## Co9Al (space group P4/m)
r2SCAN meta-GGA results
maximum magnetic moment on an individual atom: 2.08 Bohr magnetons
μ_0M_s: 1.74 T
magnitude of the spin polarization at the Fermi level: 67 %
magnetic energy difference ΔE = E_other − EFM (lowest-energy other order): 156 meV per magnetic atom

## Co₂FeGa (space group Fm3̄m)
r2SCAN meta-GGA results
maximum magnetic moment on an individual atom: 2.95 Bohr magnetons
μ_0M_s: 1.32 T
magnitude of the spin polarization at the Fermi level: 6 %
experiment: saturation moment per atom 1.292 μB

## Ca₂Ta₃N₆ (space group P6₃/mcm)
r2SCAN meta-GGA results
remark: the magnetic order is undecided
maximum magnetic moment on an individual atom: 0.13 Bohr magnetons
μ_0M_s: 0.08 T
magnitude of the spin polarization at the Fermi level: 100 %

## Hg2Mn3O8 (space group C2/m)
r2SCAN+U results
maximum magnetic moment on an individual atom: 2.68 Bohr magnetons
μ_0M_s: 0.00 T
magnetic energy difference ΔE = E_other − EFM (lowest-energy other order): -1 meV per magnetic atom

## Mn₄Fe₄Si₇ (space group I4/mmm)
r2SCAN meta-GGA results
maximum magnetic moment on an individual atom: 3.30 Bohr magnetons
μ_0M_s: 1.09 T
magnitude of the spin polarization at the Fermi level: 26 %
magnetic energy difference ΔE = E_other − EFM (lowest-energy other order): 9 meV per magnetic atom

## KInZr₂Te₄ (space group R3̄m)
r2SCAN meta-GGA results
remark: the magnetic order is undecided
maximum magnetic moment on an individual atom: 0.38 Bohr magnetons
μ_0M_s: 0.06 T
magnitude of the spin polarization at the Fermi level: 30 %
magnetic energy difference ΔE = E_other − EFM (lowest-energy other order): 1.5 meV per magnetic atom

## Mn2CoPo3 (space group P63/mcm)
r2SCAN meta-GGA results
maximum magnetic moment on an individual atom: 4.34 Bohr magnetons
μ_0M_s: 0.00 T
magnitude of the spin polarization at the Fermi level: 0.00 %
magnetic energy difference ΔE = E_other − EFM (lowest-energy other order): -65 meV per magnetic atom

## Fe₂(C₂O₄)(HPO₄)₂·2H₂O (space group P1̄)
r2SCAN+U+rVV10 results
maximum magnetic moment on an individual atom: 3.98 Bohr magnetons
μ_0M_s: 0.00 T
magnetic energy difference ΔE = E_other − EFM (lowest-energy other order): -14 meV per magnetic atom